- InGa4BP6 in P3m1: r2SCAN meta-GGA lattice parameter a 3.810 angstrom, cell length c 18.82 angstrom
- Nb2MnSi2 in P4/mbm, #127, point defect Al_Si, on 1 of 12 sublattice sites: r2SCAN meta-GGA (remark: not the ground state) lattice parameter a 6.518 angstrom, cell length c 3.560 angstrom, average nearest-neighbor distance at the 9-coordinate dopant site 2.617 angstrom, lattice volume change on a per-atom basis 0.712 %
- MgZn5Se4Te2 in P31m, #157: r2SCAN meta-GGA lattice parameter a 7.172 angstrom, cell length c 6.804 angstrom, ρ 5.053 g/cm³, mean nearest-neighbor separation 2.497 angstrom, mean interatomic distance between zinc and its 4 nearest neighbouring atoms 2.531 angstrom
- TiTaO4 in P21/c, #14: r2SCAN meta-GGA lattice parameter a 5.606 angstrom, b-axis lattice constant 4.715 angstrom, cell length c 5.637 angstrom
- Cu3Au-type HfRh3: optB86b-vdW lattice parameter a 3.915 angstrom [measured: a = 3.911 Å (Cu3Au type)]
- CBrN in P4/nmm, at 1.5 GPa: HSE06+D3 lattice parameter a 4.688 angstrom, cell length c 5.704 angstrom, ρ 2.807 g/cm³, mean nearest-neighbor separation 1.361 angstrom, minimum distance from C to its nearest neighbors 1.156 angstrom, d_max from C to its first coordination shell 1.156 angstrom [measured: CBrN (Pmmn) at ambient pressure: density 2.015 g/cm³ (293 K)]
- Tl2Hg3Se4 in C2/c, #15: r2SCAN-L lattice parameter a 12.337 angstrom, b-axis lattice constant 7.014 angstrom, cell length c 13.729 angstrom, β angle 115.39 °
- ottemannite tin sesquisulfide: GGA-PBE lattice parameter a 9.299 angstrom, b-axis lattice constant 3.799 angstrom, cell length c 14.445 angstrom [measured: a = 8.864, b = 3.747, c = 14.02 Å (diffraction, on the paper's own axes)]
- Lu5In3 in P63/mcm, #193: r2SCAN meta-GGA lattice parameter a 8.807 angstrom, cell length c 6.359 angstrom
- Lu2CCl2 in R-3m, at 2 GPa: HSE06+D3 lattice parameter a 3.577 angstrom, cell length c 26.61 angstrom, ρ 7.313 g/cm³, mean nearest-neighbor separation 2.536 angstrom, minimum distance from Cl to its nearest neighbors 2.686 angstrom, d_max from Cl to its first coordination shell 2.686 angstrom [measured: Lu2CCl2 (3R, R-3m) at ambient pressure: a = 3.602, c = 27.16 Å]
- wolframite-type gallium tantalate: HSE06 hybrid DFT lattice parameter a 4.596 angstrom, b-axis lattice constant 5.572 angstrom, cell length c 4.963 angstrom, conventional unit cell angle β 90.40 ° [measured: a = 4.592, b = 5.569, c = 4.965 Å (powder, Rietveld refinement, on the paper's own axes)]